crystal; symmetry; system; functional; remark; result; measured
CuAu-ordered copper aluminum sulfide; -; substitutional cobalt on the copper site (CoCu), 1 of 16 replaced; HSE06 hybrid DFT; -; "theoretical width of the largest electronic gap close to EF 1.889 eV; theoretical energy gap between occupied and unoccupied states 1.889 eV; net magnetic moment of the simulation cell (spin only) 2 μB; maximum atom-resolved spin moment 1.843 μB"; undoped CuAlS2 (chalcopyrite, I-42d): band gap 3.49 eV
PBr5; Pbcm; neutral P vacancy, 48-atom cell; HSE06 hybrid DFT; -; "theoretical width of the largest electronic gap close to EF 1.378 eV; theoretical energy gap between occupied and unoccupied states 0.802 eV; net magnetic moment of the simulation cell (spin only) 1 μB; maximum atom-resolved spin moment 0.301 μB"; -
SnHfS₃Se; P1̄; -; r²SCAN+rVV10; -; "theoretical width of the largest electronic gap close to EF 0.758 eV; theoretical energy gap between occupied and unoccupied states 0.758 eV"; -
Al₂Ga₂AsSb₃; Pmm2; substitutional germanium on the gallium site (GeGa) (next to 2 As and 2 Sb), 1 of 8 replaced; HSE06 hybrid DFT; -; "theoretical width of the largest electronic gap close to EF 0.358 eV; theoretical energy gap between occupied and unoccupied states 0.000 eV"; -
CaSiN2; Pna21; -; vdW-DF-cx; -; "theoretical width of the largest electronic gap close to EF 3.456 eV; theoretical energy gap between occupied and unoccupied states 3.456 eV"; CaSiN2 (orthorhombic, Pbca): optical gap 4.16 eV (approximate value, diffuse reflection spectrum)
AlGaO₃; Cm; substitutional chlorine on the oxygen site (ClO) (site 1 of 9), 1 of 27 replaced; r²SCAN+D4; -; "theoretical width of the largest electronic gap close to EF 3.303 eV; theoretical energy gap between occupied and unoccupied states 0.000 eV"; AlGaO3 (alloy, R-3c): band gap 6.45 eV (film, XPS energy-loss onset)
Ga₂In₄TeSe₅; P3m1; substitutional germanium on the gallium site (GeGa) (next to 1 In and 3 Se), 1 of 6 replaced; revPBE0; doubtful; "theoretical width of the largest electronic gap close to EF 0.621 eV; theoretical energy gap between occupied and unoccupied states 0.621 eV"; -
Ni₄CaO₈; R3̄m; substitutional phosphorus on the oxygen site (PO) (site 1 of 2), 1 of 16 replaced; HSE06 hybrid DFT; -; "theoretical width of the largest electronic gap close to EF 0.920 eV; theoretical energy gap between occupied and unoccupied states 0.000 eV; net magnetic moment of the simulation cell (spin only) 3 μB; maximum atom-resolved spin moment 1.690 μB"; -